According to r2SCAN meta-GGA, Ca2Ag4InAl3 (P-4m2) has an energy above hull of 82 meV/atom, a cohesive energy of 3.13 eV/atom, a states at Fermi level of 0.42 per eV per atom, an unenhanced Sommerfeld coefficient of 10.0 mJ/(mol K²) and a density of 5.46 g/cm³. According to r2SCAN meta-GGA, tetragonal Ti4Co5Ga (P4/mmm) has an energy above hull of 57 meV/atom, a cohesive energy of 4.92 eV/atom, a states at Fermi level of 0.47 per eV per atom, an unenhanced Sommerfeld coefficient of 11.1 mJ/(mol K²) and a density of 7.10 g/cm³. According to r2SCAN meta-GGA, orthorhombic Rh4ZnGa3 (Pmmm) has an energy above hull of 8 meV/atom, a cohesive energy of 4.69 eV/atom, a states at Fermi level of 0.18 per eV per atom, an unenhanced Sommerfeld coefficient of 3.36 mJ/(mol K²) and a density of 10.61 g/cm³. According to r2SCAN meta-GGA, monoclinic Sr2Ru2P2N (C2/m) has an energy above hull of 84 meV/atom, a cohesive energy of 4.88 eV/atom, a states at Fermi level of 0.43 per eV per atom, an unenhanced Sommerfeld coefficient of 7.07 mJ/(mol K²) and a density of 5.79 g/cm³. At the r2SCAN meta-GGA level, orthorhombic TiVW (Imma) shows an energy above hull of 78 meV/atom, a cohesive energy of 5.75 eV/atom, a states at Fermi level of 1.50 per eV per atom, an unenhanced Sommerfeld coefficient of 10.62 mJ/(mol K²), a density of 9.86 g/cm³ and a formation energy with spin-orbit coupling of 0.026 eV/atom. According to r2SCAN meta-GGA, orthorhombic YPdSi (Pmmn) has an energy above hull of 0.0 meV/atom, a cohesive energy of 5.35 eV/atom, a states at Fermi level of 0.29 per eV per atom, an unenhanced Sommerfeld coefficient of 2.07 mJ/(mol K²) and a density of 6.60 g/cm³. According to r2SCAN meta-GGA, orthorhombic Fr2CmO3 (Cmc2_1) has an energy above hull of 0.0 meV/atom, a states at Fermi level of 0.58 per eV per atom, an unenhanced Sommerfeld coefficient of 1.65 ×10⁻⁴ k_B/K per atom, a density of 8.23 g/cm³, a net moment of 6 μB per formula unit and a formation energy with spin-orbit coupling of -2.138 eV/atom. According to r²SCAN+U, cubic BaBi4Cu3O12 (Im-3) has an energy above hull of 68 meV/atom, a states at Fermi level of 0.12 per eV per atom, an unenhanced Sommerfeld coefficient of 5.4 mJ/(mol K²), a density of 8.31 g/cm³ and a formation energy with spin-orbit coupling of -1.150 eV/atom. At the r2SCAN meta-GGA level, tetragonal Ti5MoSn2 (I4/mmm) shows an energy above hull of 68 meV/atom, a cohesive energy of 4.74 eV/atom, a states at Fermi level of 0.79 per eV per atom, an unenhanced Sommerfeld coefficient of 14.96 mJ/(mol K²), a density of 6.75 g/cm³ and a formation energy with spin-orbit coupling of -0.290 eV/atom. According to r2SCAN meta-GGA, monoclinic Hf3Cu2Ga4 (Cm) has an energy above hull of 19 meV/atom, a cohesive energy of 4.71 eV/atom, a states at Fermi level of 0.42 per eV per atom, an unenhanced Sommerfeld coefficient of 8.82 mJ/(mol K²), a density of 10.72 g/cm³ and a formation energy with spin-orbit coupling of -0.461 eV/atom. At the r²SCAN+U level, cubic SrAmHfTiO6 (F-43m) shows an energy above hull of 54 meV/atom, a states at Fermi level of 0.07 per eV per atom, an unenhanced Sommerfeld coefficient of 1.5 mJ/(mol K²), a density of 8.38 g/cm³ and a formation energy with spin-orbit coupling of -3.475 eV/atom. According to r2SCAN meta-GGA, tetragonal Ti2Ir2Au (P4/mbm) has an energy above hull of 66 meV/atom, a cohesive energy of 6.14 eV/atom, a states at Fermi level of 0.51 per eV per atom, an unenhanced Sommerfeld coefficient of 5.95 mJ/(mol K²), a density of 14.15 g/cm³ and a formation energy with spin-orbit coupling of -0.733 eV/atom. At the r2SCAN meta-GGA level, monoclinic Ag3PuF8 (C2/m) shows an energy above hull of 21 meV/atom, a cohesive energy of 3.92 eV/atom, a states at Fermi level of 0.64 per eV per atom, an unenhanced Sommerfeld coefficient of 18.0 mJ/(mol K²), a density of 6.89 g/cm³ and a formation energy with spin-orbit coupling of -2.357 eV/atom. According to r2SCAN meta-GGA, Ca2Rh4ZnGa3 (P-4m2) has an energy above hull of 28 meV/atom, a cohesive energy of 4.29 eV/atom, a states at Fermi level of 0.32 per eV per atom, an unenhanced Sommerfeld coefficient of 7.5 mJ/(mol K²) and a density of 7.08 g/cm³. At the r2SCAN meta-GGA level, rhombohedral Ta2GeC (R3m) shows an energy above hull of 32 meV/atom, a cohesive energy of 7.36 eV/atom, a states at Fermi level of 0.23 per eV per atom, an unenhanced Sommerfeld coefficient of 2.20 mJ/(mol K²), a density of 13.16 g/cm³ and a formation energy with spin-orbit coupling of -0.505 eV/atom. At the r²SCAN+rVV10 level, Ba6S5Cl (C2/m) shows an energy above hull of 0.0 meV/atom, a cohesive energy of 4.94 eV/atom, a states at Fermi level of 0.23 per eV per atom, an unenhanced Sommerfeld coefficient of 6.6 mJ/(mol K²) and a density of 4.37 g/cm³. At the r2SCAN meta-GGA level, hexagonal Ba2Sr6Mg (P-6m2) shows an energy above hull of 72 meV/atom, a cohesive energy of 1.79 eV/atom, a states at Fermi level of 0.60 per eV per atom, an unenhanced Sommerfeld coefficient of 12.78 mJ/(mol K²) and a density of 2.74 g/cm³. At the r2SCAN meta-GGA level, hexagonal Zr3NiPdAuZn3 (P-6) shows an energy above hull of 8 meV/atom, a cohesive energy of 4.27 eV/atom, a states at Fermi level of 0.67 per eV per atom, an unenhanced Sommerfeld coefficient of 14.13 mJ/(mol K²), a density of 9.06 g/cm³ and a formation energy with spin-orbit coupling of -0.541 eV/atom. At the r2SCAN meta-GGA level, hexagonal TaCrAlC (P6_3mc) shows an energy above hull of 150 meV/atom, a cohesive energy of 5.97 eV/atom, a states at Fermi level of 0.34 per eV per atom, an unenhanced Sommerfeld coefficient of 3.20 mJ/(mol K²), a density of 8.58 g/cm³ and a formation energy with spin-orbit coupling of -0.312 eV/atom. At the r2SCAN meta-GGA level, hexagonal Mg2TiZn6 (P6/mmm) shows an energy above hull of 57 meV/atom, a cohesive energy of 2.03 eV/atom, a states at Fermi level of 0.32 per eV per atom, an unenhanced Sommerfeld coefficient of 6.75 mJ/(mol K²) and a density of 5.70 g/cm³. At the r2SCAN meta-GGA level, tetragonal Mg4TiRh5 (P4/mmm) shows an energy above hull of 24 meV/atom, a cohesive energy of 4.50 eV/atom, a states at Fermi level of 0.40 per eV per atom, an unenhanced Sommerfeld coefficient of 9.4 mJ/(mol K²) and a density of 7.44 g/cm³. At the r2SCAN meta-GGA level, Heusler Ni2MnGe (Fm-3m) shows an energy above hull of 20 meV/atom, a cohesive energy of 4.39 eV/atom, a states at Fermi level of 0.52 per eV per atom, an unenhanced Sommerfeld coefficient of 4.92 mJ/(mol K²) and a density of 8.48 g/cm³. At the r2SCAN meta-GGA level, orthorhombic Ba4AgAuO (Cmcm) shows an energy above hull of 51 meV/atom, a cohesive energy of 3.52 eV/atom, a states at Fermi level of 0.64 per eV per atom, an unenhanced Sommerfeld coefficient of 10.57 mJ/(mol K²), a density of 5.91 g/cm³ and a formation energy with spin-orbit coupling of -1.055 eV/atom. According to r2SCAN meta-GGA, CaF2-type PtAl2 has an energy above hull of 0.0 meV/atom, a cohesive energy of 5.25 eV/atom, a states at Fermi level of 0.38 per eV per atom, an unenhanced Sommerfeld coefficient of 2.70 mJ/(mol K²), a density of 8.04 g/cm³ and a formation energy with spin-orbit coupling of -0.962 eV/atom. Experiment gives it a density of 7.963 g/cm³ (X-ray) and a formation enthalpy of -252 kJ/mol (quoted from the de Boer and Pretorius compilations). At the r2SCAN meta-GGA level, monoclinic Mg3Cu4Zn2 (C2/m) shows an energy above hull of 0.0 meV/atom, a cohesive energy of 2.81 eV/atom, a states at Fermi level of 0.36 per eV per atom, an unenhanced Sommerfeld coefficient of 7.56 mJ/(mol K²) and a density of 5.80 g/cm³. At the r2SCAN meta-GGA level, rhombohedral Ti3Ni4Zn (R-3m) shows an energy above hull of 30 meV/atom, a cohesive energy of 4.65 eV/atom, a states at Fermi level of 0.81 per eV per atom, an unenhanced Sommerfeld coefficient of 15.36 mJ/(mol K²) and a density of 7.13 g/cm³. According to r2SCAN meta-GGA, orthorhombic Sr2Rh3Sn5 (Ibam) has an energy above hull of 19 meV/atom, a cohesive energy of 4.26 eV/atom, a states at Fermi level of 0.59 per eV per atom, an unenhanced Sommerfeld coefficient of 13.9 mJ/(mol K²), a density of 7.77 g/cm³ and a formation energy with spin-orbit coupling of -0.639 eV/atom. At the r2SCAN meta-GGA level, cubic YAg5 (F-43m) shows an energy above hull of 30 meV/atom, a cohesive energy of 3.23 eV/atom, a states at Fermi level of 0.55 per eV per atom, an unenhanced Sommerfeld coefficient of 7.74 mJ/(mol K²) and a density of 8.94 g/cm³. According to r2SCAN meta-GGA, hexagonal Hf2RhAl3 (P6_3/mmc) has an energy above hull of 0.0 meV/atom, a cohesive energy of 5.57 eV/atom, a states at Fermi level of 0.64 per eV per atom, an unenhanced Sommerfeld coefficient of 9.06 mJ/(mol K²), a density of 8.98 g/cm³ and a formation energy with spin-orbit coupling of -0.744 eV/atom. At the r2SCAN meta-GGA level, orthorhombic TiCo6Al5 (Cmmm) shows an energy above hull of 16 meV/atom, a cohesive energy of 4.79 eV/atom, a states at Fermi level of 0.25 per eV per atom, an unenhanced Sommerfeld coefficient of 7.1 mJ/(mol K²) and a density of 6.35 g/cm³. At the r2SCAN meta-GGA level, tetragonal CoNi2Ga3 (P4/mmm) shows an energy above hull of 54 meV/atom, a cohesive energy of 4.06 eV/atom, a states at Fermi level of 0.38 per eV per atom, an unenhanced Sommerfeld coefficient of 5.40 mJ/(mol K²) and a density of 8.98 g/cm³. According to r2SCAN meta-GGA, tetragonal FeAu2 (I4/mmm) has an energy above hull of 51 meV/atom, a cohesive energy of 3.79 eV/atom, a states at Fermi level of 0.57 per eV per atom, an unenhanced Sommerfeld coefficient of 4.05 mJ/(mol K²), a density of 15.59 g/cm³ and a formation energy with spin-orbit coupling of 0.035 eV/atom.